Experimental results

Q: What cell volume has been measured for Ni3B7O13I (cubic boracite type, F-43c, 192 atoms per cell, X-ray powder diffraction)?
A: 1744 Å³.

Task: give the experimental result for PrCu3Fe4O12 (cubic AA'3B4O12-type perovskite, Im-3, Z = 2).
Answer: cell volume 405.8 Å³

Q: What cell volume has been measured for MoB (Bg, I41/amd, 16 atoms per cell)?
A: 165.5 Å³.

Q: What cell volume has been measured for ZnO (P63mc, 4 atoms per cell)?
A: 47.18 Å³.

Task: give the experimental result for V2Cu2O7 (Fdd2, Z = 8, diffraction).
Answer: cell volume 1118 Å³

Q: What cell volume has been measured for La2O2S (hexagonal, P-3m1, Z = 1, powder, XRD Rietveld refinement)?
A: 98.77 Å³.

Task: give the experimental result for NaBrO3 (P213, Z = 4, gamma-irradiated to 19.94 Mrad, X-ray symmetric focusing camera).
Answer: cell volume 302.2 Å³

Q: What cell volume has been measured for H3BO3 (orthoboric acid-T, ABC stacked, P32, Z = 6, 297 K, X-ray diffraction)?
A: 411 Å³.

Q: What cell volume has been measured for C24H20AsI (I-4, Z = 2, 294 K, diffraction)?
A: 1020 Å³.

Q: What cell volume has been measured for Sr2MnGaO5 (Ima2, Z = 4, diffraction)?
A: 484.6 Å³.

Task: give the experimental result for Cr2O3 (D5_1 type (corundum), R-3c, hexagonal axes, Z = 6).
Answer: cell volume 288.8 Å³

Task: give the experimental result for Ba5Cd2Sb4O2 (C2/m, 26 atoms per cell, 200 K, diffraction).
Answer: cell volume 766.3 Å³